Computed values

crystal & symmetry & case & functional & theoretical band gap [eV] & measured \\
\hline
Hf2WS2Se4 & P3m1 & -1.2% uniaxial strain along [1-100] & HSE06 & 0.17 & - \\
TlCd2MnBr8 & P-1 & - & HSE06 & 0.81 & - \\
ordered Zn0.5Cd0.5Ga2O4 & C2/m & +2.4% shear strain between [001] and [010] & B3LYP & 3.03 & - \\
MnRhTe & F-43m & (110) face, 8.6 Å film & HSEsol & 0.00 & - \\
MgHf2TiN4 & Imma & - & HSE06 & 0.00 & - \\
Nb3Rh4In & Pmma & - & r²SCAN & 0.00 & - \\
B2 neptunium monoarsenide & - & - & r²SCAN & 0.00 & - \\
CsMg4Bi3 & P4/mmm & - & SCAN0 & 1.79 & - \\
CaCdZn2S4 & Amm2 & +1.5% uniaxial strain along [100], other dimensions held & HSE06 & 2.74 & - \\
CuIn0.233Sc0.767O2 & R-3m & random substitutional alloy & HSE06 & 3.23 & - \\
MoSi3C4 & Cm & - & r2SCAN+D3(BJ)-ATM & 0.00 & - \\
BaPd2Ge & R-3m & - & PBEsol & 0.00 & - \\
Ta2W3S8Se2 & Cm & sheet, 1 layer & HSE06+D3(BJ) & 0.56 & - \\
V3Pb & Cmcm & - & PBEsol & 0.00 & V3Pb (A15, Pm-3n): band gap 0 eV (a metal, no gap) \\
La6Cu3Ni & Amm2 & - & HSE06 & 0.00 & - \\
ordered Cs0.75K0.25AgO & P1 & - & evGW@r2SCAN & 3.30 & - \\
Ra2MnNpO6 & Fm-3m & - & HSE06 & 2.63 & - \\
La2YRhPd2Sn3 & Amm2 & (010) face, 13.1 Å film & HSE06 & 0.00 & - \\
Ca2Sc2Ge2O & I4/mmm & - & HSE06 & 0.00 & - \\
RbB2NbO6 & R-3 & on the lattice of KB2NbO6 & r2SCAN+D3(BJ)-ATM & 3.02 & - \\
CuHgO2 & P2_1/c & - & r²SCAN & 0.95 & - \\
MgGa5 & R32 & - & HSE06 & 0.00 & - \\
TiRu7 & Fm-3m & - & PBEsol+SOC & 0.00 & - \\
KBaCuH4 & P2_1/m & - & HSE06 & 3.09 & - \\
WSe2 (tungsten(IV) selenide) & P-6m2 & at 8 GPa & HSEsol & 1.43 & WSe2 (P-6m2): optical gap 1.66 eV (film, 1 layer, 300 K, micro-photoluminescence) \\
Sr3Y8AgF32 & Cm & - & r2SCAN0 & 3.85 & - \\
ScTaIr6 & P4/mmm & - & r²SCAN & 0.00 & - \\
In2CS & P-4m2 & - & HSE06 & 1.17 & - \\
NaSbTe2 & R-3m & - & an optimally tuned hybrid with spin-orbit coupling & 0.93 & NaSbTe2 (alloy, Fm-3m): band gap 0.47 eV \\
CsCe(CO3)2 & C2/c & - & HSE06 & 4.48 & - \\
C14H11NO2 & P-1 & - & HSE06 & 3.43 & - \\
Cu3V2O9(O2) & C2/m & - & HSE06 & 1.51 & - \\